Calculated properties

When CdHg4SeTe4 (space group Imm2, #44) is calculated with SOGGA, the V/N is 33 Å^3/atom.

When Fddd InOF(011) on F-43m CdTe(110) is calculated with r²SCAN+rVV10 with HSE06 band edges, the VBO (film − the substrate) is -2.48 eV and the CBO (film − the substrate) is -0.62 eV.

When Sn6SiO8 (space group I-4m2, #119) is calculated with HSE12, the computed largest gap near E_F is 2.485 eV and the computed gap between the highest occupied and lowest unoccupied levels is 2.485 eV.

We ran r²SCAN with HSE06 band edges on the interface between CaRe and a-Al2O3 (remark: a learned potential made the glass; doubtful) and found that its Schottky barrier Φ_p is 5.102 eV.

We ran r2SCAN on RaZnAsF (space group P4/nmm, #129) and found that its √⟨u_c²⟩ of Ra at 298 K is 0.101 Å, its r.m.s. amplitude of thermal vibration of Ra transverse to the c-axis at T = 298 K is 0.094 Å, its √⟨u_c²⟩ of Zn at 298 K is 0.112 Å, its r.m.s. amplitude of thermal vibration of Zn transverse to the c-axis at T = 298 K is 0.110 Å, its √⟨u_c²⟩ of As at 298 K is 0.096 Å and its r.m.s. amplitude of thermal vibration of As transverse to the c-axis at T = 298 K is 0.097 Å.

We ran r2SCAN on the 99Ru Mössbauer spectrum of YRuAl4 (space group Pmma, #51) and found that its Ru isomer shift relative to Ru metal is -0.20 mm/s, its quadrupolar coupling constant at the Ru nucleus is -0.19 mm/s, its main component V_zz of the EFG tensor at Ru is -2.45 ×10²¹ V/m² and its η of the EFG at Ru is 0.15.

When a S-on-O antisite defect (SO) in kermesite (antimony oxysulfide) (space group P-1, #2) (Wyckoff 2i, x = 0.07, y = 0.91, z = 0.07, growth conditions giving the defect its lowest formation energy) is calculated with r²SCAN+rVV10 with HSE06 band edges (remark: further charges may be stable), the formation energy (charge -2, Fermi level at VBM) is 5.48 eV.

When L10 AuCu (space group P4/mmm) (+1% uniaxial strain along [110]) is calculated with PBEsol, the lowest optical-branch frequency at the BZ center (negative for an imaginary mode) is 145.7 cm-1.

We ran HSE06 on spinel cadmium aluminate and found that its computed energy gap is 4.5 eV.

In the lab, ZrCoSn (P-62m) shows a volume of 17.48 Å³/atom (diffraction). When ZrCoSn (space group P-62m, #189) is calculated with r2SCAN, the V/N is 17 Å^3/atom.

When YBiV2O8 (space group I-4m2) (at 300 K) is calculated with r2SCAN, the phononic part of the thermal conductivity is 3.3 W m-1 K-1, the lattice thermal conductivity κ_pure of isotopically pure material is 3.3 W m-1 K-1, the polycrystalline lattice thermal conductivity (100 nm grain size) is 2.6 W m-1 K-1, the thermal diffusivity due to phonons is 1.5 mm²/s, the C_V is 2.28 MJ/(m³ K) and the heat-capacity-weighted phonon–phonon linewidth in per cent of frequency is 3.3.

When the (110) tetragonal copper(II) chromite surface (space group I41/amd, #141) (outermost layer 2 O, subsurface 2 Cr, from the bulk band edges) is calculated with r2SCAN, the conduction band minimum below the vacuum level is 5.0 eV.

In experiments on Rb4V6O12(TeO6)(TeO3)2 (R-3c), the volume is 16.25 Å³/atom (296 K, diffraction). When Rb4V6O12(TeO6)(TeO3)2 (space group R-3c, #167) is calculated with r2SCAN, the V/N is 16 Å^3/atom.

When holes in magnesium niobate (MgNb2O6) (space group C2/m, #12) is calculated with r²SCAN+SOC, the Seebeck coefficient α for a doping density of 1e+18/cm³ at 900 K is 874 uV/K, the Seebeck coefficient α for a doping density of 1e+19/cm³ at 900 K is 676 uV/K, the Seebeck coefficient α for a doping density of 1e+20/cm³ at 900 K is 478 uV/K and the Seebeck coefficient α for a doping density of 1e+21/cm³ at 900 K is 281 uV/K.

When C10H10CoN4O4 (space group P21/c, #14) is calculated with r²SCAN+rVV10, the conduction-band mass along the layers is 7.5 mₑ, the m*_DOS (electrons) is 8.2 mₑ, the effective density of states at the conduction band edge at room temperature is 5.9e+20 cm⁻³, the separation between the lowest conduction band and the next one of the same spin is 0.00 eV, the opposite-spin CB edge relative to the overall CB minimum is 1.78 eV and the hole eff. mass is 31 mₑ.

We ran SevenNet-l3i5 (machine-learned potential) on a Rh substitutional on Ir (RhIr) (next to 1 Au and 6 La) in La6Ir2CoAu (space group R3, #146) (1 in every 6 substituted) and found that its energy of substitution is 0.1 eV.

We ran r²SCAN+rVV10 shifted to the HSE06 gap on K3MoO(SH)S3 (space group Pmn21, #31) and found that its direct absorption edge (α = 1 μm⁻¹) is 2.94 eV, its computed energy difference ΔE (absorption onset minus band gap) is 0.15 eV, its direct absorption edge (α = 10 μm⁻¹) is 3.16 eV, its direct absorption coefficient at 589 nm is 0.00 per μm and its limiting efficiency of a 0.5-micrometre-thick solar cell based on the direct absorption spectrum is 5.5 %.

When glassy SiZrTiOx (Si:Zr:Ti = 55:25:20) is calculated with r²SCAN+rVV10 (remark: a learned potential made the glass), the amorphous limit of thermal conductivity (Cahill–Pohl) at room temperature is 1.0 W m-1 K-1, the glass-limit thermal conductivity from Cahill's formula for T ≫ Θ_D is 1.2 W m-1 K-1, the longitudinal elastic wave speed is 5.66 km/s and the shear wave velocity is 3.28 km/s.

When RbAgTiF6 (space group P312, #149) is calculated with r2SCAN, the conduction-band effective mass parallel to the ab plane is 30 mₑ.

When WC-type niobium mononitride is calculated with vdW-DF2, the electronic DOS in a window of about ±0.4 eV centered on the Fermi energy is 0.146 states/eV per atom.

When Al on C's site next to P on C's site in C (space group Fd-3m) is calculated with HSE06, the E(2+/+) - E_VBM is 0.15 eV, the E_CBM - E(2+/+) is 5.15 eV, the E(+/0) - E_VBM is 0.64 eV, the E_CBM - E(+/0) is 4.66 eV, the E(0/2-) - E_VBM is 5.29 eV and the E_CBM - E(0/2-) is 0.02 eV.

We ran r²SCAN+rVV10 with HSE06 band edges on the cubic Y2O3(110)/rhombohedral GeTe(11-20) heterointerface and found that its VBO (film − the substrate) is -3.34 eV and its CBO (film − the substrate) is 1.63 eV.

When Ca4BiTe2Cl (space group I4/mmm) is calculated with LDA (VWN) (remark: doubtful), the directionally averaged hole effective mass (harmonic mean) is 0.454 mₑ.

We ran r²SCAN+rVV10 with HSE06 band edges on a Br substitutional on Se (BrSe) in Ga2SbSe4 (space group P4/nnc, #126) (at the defect's most favorable μ limit) and found that its formation energy (charge +1, Fermi level at VBM) is -0.34 eV, its formation energy (charge -1, Fermi level at VBM) is 3.31 eV, its formation energy (charge -2, Fermi level at VBM) is 4.88 eV and its formation energy (charge -3, Fermi level at VBM) is 6.44 eV.

We ran r2SCAN on Ba2Tl3Sn (space group Cm, #8) and found that its computed energy gap is 0.0 eV.

We ran r²SCAN+U on Tl2NiAsF6 (space group P-1) and found that its hole effective mass at 21° from [101] is 1.6 mₑ, its effective mass of holes at 18° to the b-axis is 3.7 mₑ and its effective mass of holes at 24° to the bc-plane normal is 11 mₑ.

We ran r²SCAN+rVV10 on MnTi5S10 (space group P-3m1, #164) and found that its V/N is 18 Å^3/atom.

When Sr2PtO4 (space group I41/acd, #142) is calculated with r2SCAN, the convex hull distance ΔE_hull is 12 meV atom⁻¹, the cohesive energy is 5.06 eV per atom, the density is 7.34 g/cm3 and the ΔE_f with SOC is -2.125 eV per atom.

We ran PBEsol on NbAl4 (space group R-3m) (remark: without LO-TO splitting) and found that its top zone-centre optical mode is 356 cm-1.

We ran LAK on Ba2Y2Sn2O (space group I4/mmm, #139) and found that its reflectance at 589 nm is 39.07 %, its index of refraction at 589 nm is 3.095, its optical extinction coefficient at a wavelength of 589 nm is 1.884, its index of refraction at 193 nm is 1.293 and its optical extinction coefficient at a wavelength of 193 nm is 1.860.

When Cs2PbPoSe (space group P21/m) is calculated with r²SCAN+rVV10, the convex hull distance ΔE_hull is 12 meV atom⁻¹, the cohesive energy is 2.92 eV per atom, the density is 5.14 g/cm3 and the ΔE_f with SOC is -0.918 eV per atom.

We ran HSE06 on the (010) face of yttrium sesquiselenide (Y2Se3) (space group C2/c, #15) (18.0 Å thin film) and found that its computed energy gap is 2.4 eV.